With r2SCAN with spin–orbit coupling, we obtain for free holes in Ba$_2$PN$_3$ in #2 a highest power factor over relaxation time (300 K) of 17 ×10¹⁰ W/(m K² s), a highest power factor over relaxation time (600 K) of 23 ×10¹⁰ W/(m K² s) and a highest power factor over relaxation time (900 K) of 22 ×10¹⁰ W/(m K² s).

With DFT-HSE06, we obtain for La$_2$O$_2$(SeO$_4$) in #15 a computed band gap of 5.24 eV.

Calculations on paramelaconite (Cu$_4$O$_3$) with DFT-r2SCAN yield a volume of 11.8 Å³/atom. Experiment gives it a volume of 12.09 Å³/atom (diffraction).

With DFT-r2SCAN, we obtain for cesium lithium gadolinium oxide (CsLiGd$_2$O$_4$) in #63 a mean Bader charge (Cs) of 0.78 e, a mean Bader charge (Li) of 0.88 e, a mean Bader charge (Gd) of 2.07 e and a mean Bader charge (O) of -1.45 e.